Simulation summary

| Formula | Space group | System | Functional | Remark | Result | experiment |
|---|---|---|---|---|---|---|
| ordered CoGe₀.₂₅Si₀.₇₅ | R3 | - | GGA-PBEsol | - | V/N 10.9 Å^3/atom | - |
| MgCrVO₄ | Imma | - | r2SCAN+U | - | computed E_gap 1.20 eV | - |
| Ca2TiO4 | Pmc21 | - | r²SCAN | - | ε_s 69.4 | - |
| B1 PuS | - | - | GGA-PBE | - | enthalpy of formation -1.80 eV per atom | formation enthalpy = -105 kcal/mol, or -2.2766 eV/atom (298 K) |
| body-centered cubic Li | - | started as bcc | GGA-PBEsol | - | bulk modulus B 14 GPa | bulk modulus = 11.6 GPa (bcc, 298 K) |
| Cs2Te3 | Immm | - | r2SCAN+rVV10 with independent particles and HSE06's gap, where absorption reaches 1 per μm | - | photon energy at which the absorption coefficient reaches 1 μm⁻¹ 2.08 eV | - |
| Li₃BaCd | Fmm2 | - | r²SCAN | - | enthalpy of formation -0.13 eV per atom | - |
| hcp Y | P6₃/mmc | - | PET-OMat-S (machine-learned potential) | - | bulk modulus B 35 GPa | bulk modulus = 41 GPa (293 K, adiabatic) |
| Rb2Mn5O10 | C2/m | - | r²SCAN | - | enthalpy of formation -2.05 eV per atom | - |
| Ag | Fm-3m | -0.75% biaxial strain in the (001) plane | r²SCAN | doubtful: the k-mesh, or the interpolation on it, may be too coarse | phonon-limited basal-plane resistivity at 300 K 1.772 μΩ cm; c-axis electron-phonon resistivity at 300 K 1.786 μΩ cm; λ 0.140; electron mean free path λ (300 K) 49.42 nm | unstrained Ag (Fm-3m): resistivity = 1.59 μΩ cm (DC), electron–phonon coupling constant = 0.13 (recommended thermodynamic lambda); unstrained Ag (fcc, Fm-3m): resistivity = 1.61 μΩ cm (298 K) |
| LiAu₃ | P6₃/mmc | - | r²SCAN | - | V/N 16.4 Å^3/atom | LiAu3 (Pm-3m): volume = 15.68 Å³/atom (diffraction) |
| ZrNiSi2 | Pmn21 | -0.8% biaxial strain in the (001) plane | MACE-MPA-0 (machine-learned potential) | - | strain energy E_s 1.501 meV/atom; mean in-plane stress (negative in compression) -2.112 GPa | - |
| LiBeBO₃ | P-1 | - | GGA-PBE | - | density 2.37 g/cc; formation energy ΔE_cp relative to the most competing phases 0 meV/atom; E_coh 6.00 eV per atom | - |
| Ca₃La₂Sn₃ | P6₃/mcm | - | r2SCAN+rVV10 | - | V/N 33.8 Å^3/atom | - |
| ScYAl₂O₆ | P-3m1 | - | GGA-PBE | without LO-TO splitting | highest phonon wavenumber at q = 0 (without LO–TO splitting) 792 cm^-1 | - |
| Heusler FeCo₂In | Fm-3m | - | GGA-PBE | - | mean carrier speed at the Fermi energy 5.567 10⁵ m/s; maximum local spin moment 2.862 μB | - |
| RbKTa2O6 | R3m | - | r²SCAN | - | enthalpy of formation -2.88 eV per atom | - |
| GeRu₂Mo₄Se₈ | P-1 | - | r2SCAN+rVV10 | - | enthalpy of formation -0.48 eV per atom | - |
| TiNiGe half-Heusler | - | - | PET-OMat-S (machine-learned potential) | - | longitudinal acoustic velocity (polycrystalline average) 6.170 km s⁻¹; polycrystalline shear wave velocity 3.457 km s⁻¹; Θ_D (elastic) 463.2 K | - |
| NaMg₂ | Cmcm | - | GGA-PBEsol | - | average DOS within approximately ±0.4 eV of the Fermi level 0.453 states/eV per atom; frequency of the highest optical mode at Γ in the computed cell 220.5 cm^-1; enthalpy of mixing ΔH_mix with respect to pure P63/mmc sodium and P63/mmc magnesium 96.58 meV/atom | - |
| CuGaSe₂:Be (N_Be = 10^15 cm⁻³, T_growth = 350 °C, anion share = 1, Cu share = 0.5) | - | - | HSE (33% exact exchange) defect energies with mass action | - | common logarithm of the number of holes per cubic centimeter 18.11; log₁₀(compensating charge density/cm⁻³) 15.35; thermodynamic supersaturation -0.450 eV | - |
| LaOs₂P₂ | I4/mmm | - | GGA-PBE | - | V/N 18.1 Å^3/atom | - |
| Eu3InO | Pm-3m | - | r²SCAN | - | largest atom-resolved magnetic moment 6.67 μB; magnetization 0.00 T; magnitude of the spin polarisation of the Fermi-level density of states 0.0 %; magnetic energy difference ΔE = E_other − E_FM (lowest-energy other order) -1 meV per magnetic atom | - |
| ZrWMo₂S₈ | Pmm2 | +1% uniaxial strain along [100] | optB88-vdW | doubtful: the average over energy may be far from the value at the Fermi level itself, and can even change the other way | average DOS within approximately ±0.4 eV of the Fermi level 0.309 states/eV per atom | - |